First-principles data

Cl6 Cu2 Zr1 (space group C2, #5) was studied in r²SCAN+rVV10, where its volume equals 22.4 Å³ per atom. beryllium hypophosphite (space group P41212, #92) was studied in r²SCAN+rVV10, where its volume equals 10.8 Å³ per atom. In the lab, it shows a volume of 11.45 Å³/atom (293 K, diffraction). Within r2SCAN meta-GGA, Mg2SnF6 (space group P-31m) is found to have a density of 3.83 g/cm³, an energy above competing phases of 64 meV/atom and a cohesive energy of 4.62 eV/atom. As4 Cd1 Mg4 Zn1 (space group P-4m2, #115) (SL with (m, n) = (2, 2)) was studied in DFT (PBE), where its calculated band gap equals 0.00 eV. ordered Sn0.25Si0.75 (space group P3m1, #156) was studied in DFT (PBEsol) (remark: without LO-TO splitting), where its highest zone-center phonon frequency equals 466 cm⁻¹. ordered Rb0.5K0.5O (space group P-62m, #189) was studied in HSE06 hybrid DFT, where its volume equals 19.7 Å³ per atom. La2 Sb3 Sr2 (space group I213, #199) was studied in r2SCAN meta-GGA, where its formation energy equals -1.32 eV per atom. Cs3Cr2Br3Cl6 (space group R3m) was studied in DFT (PBE), where its largest atomic moment equals 2.62 μB, its magnetisation equals 0.00 T and its lead of parallel spins over the best other order equals -1 meV per magnetic atom. Hf1 Pb1 Pd1 (space group F-43m, #216) was studied in DFT-LDA, where its hole mass (harmonic mean over directions) equals 0.429 m_e, its shear modulus (Hill average) equals 56.79 GPa, its Young's modulus (Hill average) equals 149.7 GPa, its elastic constant C11 equals 199.7 GPa and its elastic constant C12 equals 106.0 GPa. Within r2SCAN meta-GGA, Cl2 Cu4 La5 O4 P4 (space group I4/mmm, #139) is found to have a density of 5.94 g/cm³, an energy above competing phases of 2 meV/atom, a cohesive energy of 5.48 eV/atom and a states at Fermi level of 0.22 per eV per atom. Li1 Rh1 Sn1 Ti1 (space group F-43m, #216) was studied in an independent-particle absorption spectrum (r²SCAN, shifted to HSE06's gap), where its electronic permittivity by independent particles equals 17.37, its long-wave birefringence by independent particles equals 0.000, its long-wave refractive index by independent particles equals 4.17, its spread of the onset of absorption between polarisations equals 0.00 eV and its calculated height of the onset of absorption above the band gap equals 0.46 eV. Within HSE (33% exact exchange) with charged-cell correction, zinc-doped GaAs with a dopant concentration of 10^20.2 cm⁻³, annealed at 500 °C after growth at 1000 °C, an anion share of 0.55 and a hydrogen partial pressure of 10^−2 bar is found to have an acceptor level of 0.0236 eV. Within r2SCAN meta-GGA, Cd1 Ni3 S2 Sn1 (space group R-3m, #166) is found to have a spin polarisation of the current, negative for the minority spin of 0.0 %. lead(II) bromide (space group P-3m1, #164) was studied in r²SCAN, averaged at 300 K, where its mean hole mass equals 0.95 mₑ. B4 Mn3 O12 (space group R32, #155) was studied in DFT (PBE), where its volume equals 9.9 Å³ per atom. gallium sesquisulfide (space group C2, #5) was studied in r²SCAN+rVV10 (remark: without LO-TO splitting), where its highest zone-center phonon frequency equals 420 cm⁻¹. As measured, Ga2S3 (Cc) has a highest zone-centre phonon of 407 cm⁻¹ (powder, Raman scattering).